Computed values

- Ba2Mg2As2O (space group C2/m): r²SCAN molar heat capacity at constant volume at 50 K 58.1 J/(mol K), molar heat capacity at constant volume at 100 K 107.1 J/(mol K), molar heat capacity at constant volume at 200 K 147.0 J/(mol K), molar heat capacity at constant volume at 298 K 160.3 J/(mol K), molar heat capacity at constant volume at 600 K 170.8 J/(mol K), molar heat capacity at constant volume at 1000 K 172.9 J/(mol K)
- FeAl2Se3S (space group P1, triclinic): r²SCAN molar heat capacity at constant volume at 50 K 46.2 J/(mol K), molar heat capacity at constant volume at 100 K 93.1 J/(mol K), molar heat capacity at constant volume at 200 K 140.0 J/(mol K), molar heat capacity at constant volume at 298 K 156.8 J/(mol K), molar heat capacity at constant volume at 600 K 169.4 J/(mol K), molar heat capacity at constant volume at 1000 K 172.9 J/(mol K)
- Y2MnTe4 (space group Fd-3m, cubic): r2SCAN+rVV10 molar heat capacity at constant volume at 50 K 82.6 J/(mol K), molar heat capacity at constant volume at 100 K 137.2 J/(mol K), molar heat capacity at constant volume at 200 K 163.8 J/(mol K), molar heat capacity at constant volume at 298 K 169.4 J/(mol K), molar heat capacity at constant volume at 600 K 173.6 J/(mol K), molar heat capacity at constant volume at 1000 K 174.3 J/(mol K)
- HfPd5Si (space group P4/mmm): r²SCAN molar heat capacity at constant volume at 50 K 48.3 J/(mol K), molar heat capacity at constant volume at 100 K 110.6 J/(mol K), molar heat capacity at constant volume at 200 K 152.6 J/(mol K), molar heat capacity at constant volume at 298 K 163.8 J/(mol K), molar heat capacity at constant volume at 600 K 171.5 J/(mol K), molar heat capacity at constant volume at 1000 K 173.6 J/(mol K)
- YScSi2O7 (space group C2, monoclinic): r²SCAN molar heat capacity at constant volume at 50 K 20 J/(mol K), molar heat capacity at constant volume at 100 K 66 J/(mol K), molar heat capacity at constant volume at 200 K 140 J/(mol K), molar heat capacity at constant volume at 298 K 184 J/(mol K), molar heat capacity at constant volume at 600 K 241 J/(mol K), molar heat capacity at constant volume at 1000 K 261 J/(mol K)
- SrSn(PO4)2 (space group C2/c, monoclinic): r²SCAN molar heat capacity at constant volume at 50 K 34 J/(mol K), molar heat capacity at constant volume at 100 K 86 J/(mol K), molar heat capacity at constant volume at 200 K 155 J/(mol K), molar heat capacity at constant volume at 298 K 198 J/(mol K), molar heat capacity at constant volume at 600 K 259 J/(mol K), molar heat capacity at constant volume at 1000 K 283 J/(mol K)
- Sc6Pd7Al16 (space group Fm-3m, cubic): r²SCAN molar heat capacity at constant volume at 50 K 130 J/(mol K), molar heat capacity at constant volume at 100 K 362 J/(mol K), molar heat capacity at constant volume at 200 K 583 J/(mol K), molar heat capacity at constant volume at 298 K 652 J/(mol K), molar heat capacity at constant volume at 600 K 705 J/(mol K), molar heat capacity at constant volume at 1000 K 716 J/(mol K)
- MgGaCrS4 (space group Imma, orthorhombic): r²SCAN molar heat capacity at constant volume at 50 K 24.5 J/(mol K), molar heat capacity at constant volume at 100 K 76.3 J/(mol K), molar heat capacity at constant volume at 200 K 134.4 J/(mol K), molar heat capacity at constant volume at 298 K 154.0 J/(mol K), molar heat capacity at constant volume at 600 K 169.4 J/(mol K), molar heat capacity at constant volume at 1000 K 172.9 J/(mol K)
- BaPt (space group P63/mmc, hexagonal): r²SCAN molar heat capacity at constant volume at 50 K 33.0 J/(mol K), molar heat capacity at constant volume at 100 K 44.4 J/(mol K), molar heat capacity at constant volume at 200 K 48.4 J/(mol K), molar heat capacity at constant volume at 298 K 49.2 J/(mol K), molar heat capacity at constant volume at 600 K 49.8 J/(mol K), molar heat capacity at constant volume at 1000 K 49.8 J/(mol K)
- beta-CrPO4 (space group Cmcm): r2SCAN+U molar heat capacity at constant volume at 50 K 5.4 J/(mol K), molar heat capacity at constant volume at 100 K 26.4 J/(mol K), molar heat capacity at constant volume at 200 K 67.2 J/(mol K), molar heat capacity at constant volume at 298 K 93.0 J/(mol K), molar heat capacity at constant volume at 600 K 128.4 J/(mol K), molar heat capacity at constant volume at 1000 K 141.0 J/(mol K)
- NiGa2Se4 (space group P-3m1, trigonal): r2SCAN+rVV10 molar heat capacity at constant volume at 50 K 52.5 J/(mol K), molar heat capacity at constant volume at 100 K 112.0 J/(mol K), molar heat capacity at constant volume at 200 K 153.3 J/(mol K), molar heat capacity at constant volume at 298 K 164.5 J/(mol K), molar heat capacity at constant volume at 600 K 172.2 J/(mol K), molar heat capacity at constant volume at 1000 K 173.6 J/(mol K)
- Gd(NO3)(OH)2 (space group P21, monoclinic): r2SCAN+rVV10 molar heat capacity at constant volume at 50 K 23.4 J/(mol K), molar heat capacity at constant volume at 100 K 59.4 J/(mol K), molar heat capacity at constant volume at 200 K 105.3 J/(mol K), molar heat capacity at constant volume at 298 K 135.0 J/(mol K), molar heat capacity at constant volume at 600 K 177.3 J/(mol K), molar heat capacity at constant volume at 1000 K 197.1 J/(mol K)
- NaFePO4 (space group Pnma): r2SCAN+U molar heat capacity at constant volume at 50 K 16.8 J/(mol K), molar heat capacity at constant volume at 100 K 52.5 J/(mol K), molar heat capacity at constant volume at 200 K 97.3 J/(mol K), molar heat capacity at constant volume at 298 K 121.8 J/(mol K), molar heat capacity at constant volume at 600 K 154.7 J/(mol K), molar heat capacity at constant volume at 1000 K 166.6 J/(mol K)
- MgS (space group P63mc): r²SCAN molar heat capacity at constant volume at 50 K 8.2 J/(mol K), molar heat capacity at constant volume at 100 K 21.2 J/(mol K), molar heat capacity at constant volume at 200 K 37.6 J/(mol K), molar heat capacity at constant volume at 298 K 43.6 J/(mol K), molar heat capacity at constant volume at 600 K 48.2 J/(mol K), molar heat capacity at constant volume at 1000 K 49.2 J/(mol K); vs lab value: MgS (Fm-3m): heat capacity = 45.6 J/(mol K) (298.15 K, evaluated compilation)
- LiSrN (space group P42/mmc, tetragonal): r²SCAN molar heat capacity at constant volume at 50 K 11.7 J/(mol K), molar heat capacity at constant volume at 100 K 29.1 J/(mol K), molar heat capacity at constant volume at 200 K 51.9 J/(mol K), molar heat capacity at constant volume at 298 K 62.1 J/(mol K), molar heat capacity at constant volume at 600 K 71.1 J/(mol K), molar heat capacity at constant volume at 1000 K 73.5 J/(mol K)
- WRh3 (space group P63/mmc, hexagonal): r²SCAN molar heat capacity at constant volume at 50 K 22.0 J/(mol K), molar heat capacity at constant volume at 100 K 61.2 J/(mol K), molar heat capacity at constant volume at 200 K 87.2 J/(mol K), molar heat capacity at constant volume at 298 K 94.0 J/(mol K), molar heat capacity at constant volume at 600 K 98.4 J/(mol K), molar heat capacity at constant volume at 1000 K 99.2 J/(mol K)
- K2Ni(CO3)2·4H2O (space group P21/c, monoclinic): r2SCAN+U+rVV10 molar heat capacity at constant volume at 50 K 60 J/(mol K), molar heat capacity at constant volume at 100 K 145 J/(mol K), molar heat capacity at constant volume at 200 K 237 J/(mol K), molar heat capacity at constant volume at 298 K 297 J/(mol K), molar heat capacity at constant volume at 600 K 409 J/(mol K), molar heat capacity at constant volume at 1000 K 476 J/(mol K)
- Tl2Mn(H2P2O7)2·2H2O (space group P-1): r2SCAN+U molar heat capacity at constant volume at 50 K 121 J/(mol K), molar heat capacity at constant volume at 100 K 214 J/(mol K), molar heat capacity at constant volume at 200 K 338 J/(mol K), molar heat capacity at constant volume at 298 K 431 J/(mol K), molar heat capacity at constant volume at 600 K 589 J/(mol K), molar heat capacity at constant volume at 1000 K 673 J/(mol K)
- dirubidium selenate (Rb2SeO4) (space group Pnma, orthorhombic): r²SCAN molar heat capacity at constant volume at 50 K 63.0 J/(mol K), molar heat capacity at constant volume at 100 K 93.8 J/(mol K), molar heat capacity at constant volume at 200 K 122.5 J/(mol K), molar heat capacity at constant volume at 298 K 139.3 J/(mol K), molar heat capacity at constant volume at 600 K 161.7 J/(mol K), molar heat capacity at constant volume at 1000 K 169.4 J/(mol K)
- dibarium pyrophosphate (Ba2P2O7) (space group Pnma, orthorhombic): r²SCAN molar heat capacity at constant volume at 50 K 48 J/(mol K), molar heat capacity at constant volume at 100 K 100 J/(mol K), molar heat capacity at constant volume at 200 K 155 J/(mol K), molar heat capacity at constant volume at 298 K 189 J/(mol K), molar heat capacity at constant volume at 600 K 240 J/(mol K), molar heat capacity at constant volume at 1000 K 260 J/(mol K)
- La3BeScS7 (space group P63, hexagonal): r²SCAN molar heat capacity at constant volume at 50 K 68 J/(mol K), molar heat capacity at constant volume at 100 K 157 J/(mol K), molar heat capacity at constant volume at 200 K 241 J/(mol K), molar heat capacity at constant volume at 298 K 269 J/(mol K), molar heat capacity at constant volume at 600 K 292 J/(mol K), molar heat capacity at constant volume at 1000 K 296 J/(mol K)
- TiP2S6 (space group Fdd2, orthorhombic): r²SCAN molar heat capacity at constant volume at 50 K 45.9 J/(mol K), molar heat capacity at constant volume at 100 K 99.0 J/(mol K), molar heat capacity at constant volume at 200 K 159.3 J/(mol K), molar heat capacity at constant volume at 298 K 187.2 J/(mol K), molar heat capacity at constant volume at 600 K 213.3 J/(mol K), molar heat capacity at constant volume at 1000 K 220.5 J/(mol K)
- Rb2CuCl3 (space group Pnma, orthorhombic): r2SCAN+rVV10 molar heat capacity at constant volume at 50 K 71.4 J/(mol K), molar heat capacity at constant volume at 100 K 116.4 J/(mol K), molar heat capacity at constant volume at 200 K 139.8 J/(mol K), molar heat capacity at constant volume at 298 K 145.2 J/(mol K), molar heat capacity at constant volume at 600 K 148.2 J/(mol K), molar heat capacity at constant volume at 1000 K 149.4 J/(mol K)
- CaNi2O3(O2) (space group Pmmn, orthorhombic): r2SCAN+U molar heat capacity at constant volume at 50 K 18.4 J/(mol K), molar heat capacity at constant volume at 100 K 56.0 J/(mol K), molar heat capacity at constant volume at 200 K 116.8 J/(mol K), molar heat capacity at constant volume at 298 K 150.4 J/(mol K), molar heat capacity at constant volume at 600 K 184.0 J/(mol K), molar heat capacity at constant volume at 1000 K 193.6 J/(mol K)
- cadmium(II) oxalate (CdC2O4) (space group P21/c, monoclinic): r²SCAN molar heat capacity at constant volume at 50 K 24.5 J/(mol K), molar heat capacity at constant volume at 100 K 53.9 J/(mol K), molar heat capacity at constant volume at 200 K 86.8 J/(mol K), molar heat capacity at constant volume at 298 K 107.1 J/(mol K), molar heat capacity at constant volume at 600 K 141.4 J/(mol K), molar heat capacity at constant volume at 1000 K 158.9 J/(mol K)
- ScSnMoO6 (space group P42nm, tetragonal): r2SCAN+U molar heat capacity at constant volume at 50 K 17.1 J/(mol K), molar heat capacity at constant volume at 100 K 59.4 J/(mol K), molar heat capacity at constant volume at 200 K 129.6 J/(mol K), molar heat capacity at constant volume at 298 K 167.4 J/(mol K), molar heat capacity at constant volume at 600 K 207.0 J/(mol K), molar heat capacity at constant volume at 1000 K 217.8 J/(mol K)
- post-perovskite NaCoF3: r2SCAN+U molar heat capacity at constant volume at 50 K 18.0 J/(mol K), molar heat capacity at constant volume at 100 K 54.0 J/(mol K), molar heat capacity at constant volume at 200 K 94.5 J/(mol K), molar heat capacity at constant volume at 298 K 109.0 J/(mol K), molar heat capacity at constant volume at 600 K 120.5 J/(mol K), molar heat capacity at constant volume at 1000 K 123.0 J/(mol K)
- AgCrZrS4 (space group P2/m): r²SCAN molar heat capacity at constant volume at 50 K 43.4 J/(mol K), molar heat capacity at constant volume at 100 K 93.1 J/(mol K), molar heat capacity at constant volume at 200 K 143.5 J/(mol K), molar heat capacity at constant volume at 298 K 158.9 J/(mol K), molar heat capacity at constant volume at 600 K 170.8 J/(mol K), molar heat capacity at constant volume at 1000 K 172.9 J/(mol K)
- potassamide (KNH2) (space group P21/m, monoclinic): r2SCAN+rVV10 molar heat capacity at constant volume at 50 K 16.8 J/(mol K), molar heat capacity at constant volume at 100 K 36.4 J/(mol K), molar heat capacity at constant volume at 200 K 56.0 J/(mol K), molar heat capacity at constant volume at 298 K 64.8 J/(mol K), molar heat capacity at constant volume at 600 K 75.2 J/(mol K), molar heat capacity at constant volume at 1000 K 82.4 J/(mol K)
- Ba2MnIrO6 (space group Fm-3m, cubic): r2SCAN+U molar heat capacity at constant volume at 50 K 54 J/(mol K), molar heat capacity at constant volume at 100 K 120 J/(mol K), molar heat capacity at constant volume at 200 K 183 J/(mol K), molar heat capacity at constant volume at 298 K 211 J/(mol K), molar heat capacity at constant volume at 600 K 238 J/(mol K), molar heat capacity at constant volume at 1000 K 245 J/(mol K)
- CsDyS2 (space group P63/mmc, hexagonal): r2SCAN+rVV10 molar heat capacity at constant volume at 50 K 36.4 J/(mol K), molar heat capacity at constant volume at 100 K 66.4 J/(mol K), molar heat capacity at constant volume at 200 K 88.4 J/(mol K), molar heat capacity at constant volume at 298 K 94.4 J/(mol K), molar heat capacity at constant volume at 600 K 98.4 J/(mol K), molar heat capacity at constant volume at 1000 K 99.2 J/(mol K)
- Ge3Sb2O9 (space group P63/m): r2SCAN+rVV10 molar heat capacity at constant volume at 50 K 60 J/(mol K), molar heat capacity at constant volume at 100 K 127 J/(mol K), molar heat capacity at constant volume at 200 K 211 J/(mol K), molar heat capacity at constant volume at 298 K 259 J/(mol K), molar heat capacity at constant volume at 600 K 318 J/(mol K), molar heat capacity at constant volume at 1000 K 336 J/(mol K)